W5Si6 (space group I4/mmm, #139) | r2SCAN, harmonic, at constant volume | harmonic heat capacity at 298 K by r2SCAN 239 J/(mol K)
V2O5 (vanadium pentoxide) (space group P4/n, #85) | r2SCAN+rVV10, harmonic, at constant volume | harmonic heat capacity at 298 K by r2SCAN 125.3 J/(mol K) [expt.: V2O5 (Pmmn): heat capacity 127.7 J/(mol K) (298.15 K, evaluated compilation)]
MnP-type palladium monosilicide (PdSi) | r2SCAN, harmonic, at constant volume | harmonic heat capacity at 298 K by r2SCAN 45.4 J/(mol K)
Ba(O2)2 (space group R-3m) | r2SCAN+rVV10, harmonic, at constant volume | harmonic heat capacity at 298 K by r2SCAN 102.5 J/(mol K)
Ca3Al3N5 (space group P-1, #2) | r2SCAN+rVV10, harmonic, at constant volume | harmonic heat capacity at 298 K by r2SCAN 196 J/(mol K)
Ag2CdO4 (space group I41/amd, #141) | r2SCAN, harmonic, at constant volume | harmonic heat capacity at 298 K by r2SCAN 140.0 J/(mol K)
VMo2C2 (space group R-3m, #166) | r2SCAN, harmonic, at constant volume | harmonic heat capacity at 298 K by r2SCAN 94.5 J/(mol K)
La8Zn7C8Bi (space group Cm, #8) | r2SCAN, harmonic, at constant volume | harmonic heat capacity at 298 K by r2SCAN 526 J/(mol K)
Ti3CdC2 (space group P63/mmc), element: Cd, at: M | r2SCAN, harmonic, at constant volume | harmonic heat capacity at 298 K by r2SCAN 114.0 J/(mol K)
BiGa2Se4 (space group P4/nnc, #126) | r2SCAN+rVV10, harmonic, at constant volume | harmonic heat capacity at 298 K by r2SCAN 165.9 J/(mol K)
Ni4Zn3Si (space group P4/mmm, #123) | r2SCAN, harmonic, at constant volume | harmonic heat capacity at 298 K by r2SCAN 184.0 J/(mol K)
Y2N (space group R-3m, #166) | r2SCAN+rVV10, harmonic, at constant volume | harmonic heat capacity at 298 K by r2SCAN 66.6 J/(mol K)
pyrochlore yttrium pyrogermanate (Y2Ge2O7) (space group Fd-3m, #227) | r2SCAN, harmonic, at constant volume | harmonic heat capacity at 298 K by r2SCAN 202 J/(mol K)
MgZn2Se3 (space group Cc, #9) | r2SCAN, harmonic, at constant volume | harmonic heat capacity at 298 K by r2SCAN 140.4 J/(mol K)
In3Se2 (space group R-3m, #166) | r2SCAN+rVV10, harmonic, at constant volume | harmonic heat capacity at 298 K by r2SCAN 122.5 J/(mol K)
yttrium aluminium monoclinic (YAM) (Y4Al2O9) | r2SCAN, harmonic, at constant volume | harmonic heat capacity at 298 K by r2SCAN 280 J/(mol K)
ScZn3 (space group P63/mmc, #194) | r2SCAN+rVV10, harmonic, at constant volume | harmonic heat capacity at 298 K by r2SCAN 94.8 J/(mol K)
ZrN (zirconium nitride) (space group P63/mmc, #194) | r2SCAN, harmonic, at constant volume | harmonic heat capacity at 298 K by r2SCAN 38.6 J/(mol K) [expt.: ZrN (rock salt, Fm-3m): heat capacity 39.6 J/(mol K)]
Y2Zr3Si4 (space group P21/c) | r2SCAN, harmonic, at constant volume | harmonic heat capacity at 298 K by r2SCAN 203.4 J/(mol K)
UZr5C6 (space group C2/m, #12) | r2SCAN, harmonic, at constant volume | harmonic heat capacity at 298 K by r2SCAN 234 J/(mol K)
tetragonal pentamolybdenum trisilicide (Mo5Si3) | r2SCAN, harmonic, at constant volume | harmonic heat capacity at 298 K by r2SCAN 175.2 J/(mol K) [expt.: heat capacity 43.095 cal/(mol K) (298 K)]
Th5SbTe4 (space group P4/mmm, #123) | r2SCAN+rVV10, harmonic, at constant volume | harmonic heat capacity at 298 K by r2SCAN 244 J/(mol K)
Ta3W2B12 (space group R-3m) | r2SCAN, harmonic, at constant volume | harmonic heat capacity at 298 K by r2SCAN 262 J/(mol K)
CaRu2Ge2 (space group I4/mmm, #139) | r2SCAN, harmonic, at constant volume | harmonic heat capacity at 298 K by r2SCAN 116.0 J/(mol K)
zircon-type ScAsO4 (space group I41/amd) | r2SCAN, harmonic, at constant volume | harmonic heat capacity at 298 K by r2SCAN 107.4 J/(mol K)
GeI2 (space group R-3m) | r2SCAN+rVV10, harmonic, at constant volume | harmonic heat capacity at 298 K by r2SCAN 73.8 J/(mol K)
Cu2HgGeSeS3 (space group Cm, #8) | r2SCAN, harmonic, at constant volume | harmonic heat capacity at 298 K by r2SCAN 184.8 J/(mol K)
CsCuHfS3 (space group Cmcm, #63) | r2SCAN, harmonic, at constant volume | harmonic heat capacity at 298 K by r2SCAN 138.6 J/(mol K)
epsilon-tantalum nitride (TaN) (space group P-62m, #189) | r2SCAN, harmonic, at constant volume | harmonic heat capacity at 298 K by r2SCAN 35.8 J/(mol K) [expt.: heat capacity 41 J/(mol K) (ε, hexagonal)]
A-site-ordered perovskite SrCu3Ru4O12 | r2SCAN, harmonic, at constant volume | harmonic heat capacity at 298 K by r2SCAN 386 J/(mol K)
A15 niobium-tin (Nb3Sn) | r2SCAN, harmonic, at constant volume | harmonic heat capacity at 298 K by r2SCAN 95.6 J/(mol K) [expt.: heat capacity 100 J/(mol K) (300 K)]
AgPd3S4 (space group P42/m, #84) | r2SCAN, harmonic, at constant volume | harmonic heat capacity at 298 K by r2SCAN 179.2 J/(mol K)